Computed values

With r2SCAN, we obtain for U2Rh12Si7 in P-3 a formation energy of -0.92 eV/atom.

Calculations on Ni2Cu2InSn in I4mm, #107 with PBEsol yield a formation energy of -0.08 eV/atom.

With r2SCAN, we obtain for Lu3BiO3 in C2/m, #12 a formation energy of -2.97 eV/atom.

Calculations on Ca2MgNi9 in R-3m with r2SCAN yield a formation energy of -0.06 eV/atom.

Calculations on Na3NO3Se in R3c with MACE-MPA-0 (machine-learned potential) yield a formation energy of -1.03 eV/atom.

Experimentally, NaSb (P21/c) has a formation enthalpy of -66.2 kJ/mol (at 298 K). Calculations on NaSb in P2_1/c, #14 with r2SCAN yield a formation energy of -0.46 eV/atom.

Calculations on Pt2Pd2Sn in C2/m, #12 with HSE06 (remark: doubtful: it includes the strain energy of another functional's geometry) yield a formation energy of -0.47 eV/atom.

Calculations on BaHfP2 in R-3m with r2SCAN yield a formation energy of -1.32 eV/atom.

With PBEsol, we obtain for Zr3Ga in Pmmn, #59 a formation energy of -0.31 eV/atom.

Calculations on Ti2O3F2 in I4_1/amd, #141 with r2SCAN yield a formation energy of -3.44 eV/atom.

Calculations on Ag2SbAlSe4 in I-4, #82 with r2SCAN+D3(BJ)-ATM (remark: doubtful: it includes the strain energy of another functional's geometry) yield a formation energy of -0.36 eV/atom.

With optB86b-vdW, we obtain for Co2B in I4/mcm a formation energy of -0.24 eV/atom.

With PBEsol, we obtain for CuIn2Sb2 in P2_1/c, #14 a formation energy of 0.02 eV/atom.

With r2SCAN+rVV10, we obtain for Rb3AcNp2S6 in C2/m a formation energy of -2.00 eV/atom.

With PET-OMat-S (machine-learned potential), we obtain for TiPtSi in P6_3mc, #186 a formation energy of -0.91 eV/atom.

Calculations on HfZr2N4 in Pnma, #62 with r2SCAN yield a formation energy of -1.75 eV/atom.

With LDA, we obtain for La2Au6Tl in P-3m1, #164 a formation energy of -0.58 eV/atom.

In the lab, NbC (Fm-3m) shows a formation enthalpy of -140.6 kJ/mol (face-centred cubic). Calculations on B1 niobium monocarbide with MS2 yield a formation energy of -0.56 eV/atom.

With r2SCAN, we obtain for Pb2Mg5S4Se3 in R3m, #160 a formation energy of -1.22 eV/atom.

Calculations on Sn4Sb2P in R-3m with r2SCAN+rVV10 yield a formation energy of 0.00 eV/atom.

With r2SCAN+U+rVV10, we obtain for Ca2CuO3 (dicalcium cuprate) in Immm, #71 a formation energy of -2.49 eV/atom.

With PBEsol, we obtain for CsMgAgTe2 in Cmme, #67 a formation energy of -0.72 eV/atom.

With r2SCAN, we obtain for Ba3Cu2Ga in C2/m a formation energy of -0.18 eV/atom.

In experiments on Rb2TaCl6 (phase not stated), the formation enthalpy is -1669 kJ/mol (single crystal, 298 K). With r2SCAN+rVV10, we obtain for Rb2TaCl6 in I4/mmm, #139 a formation energy of -2.00 eV/atom.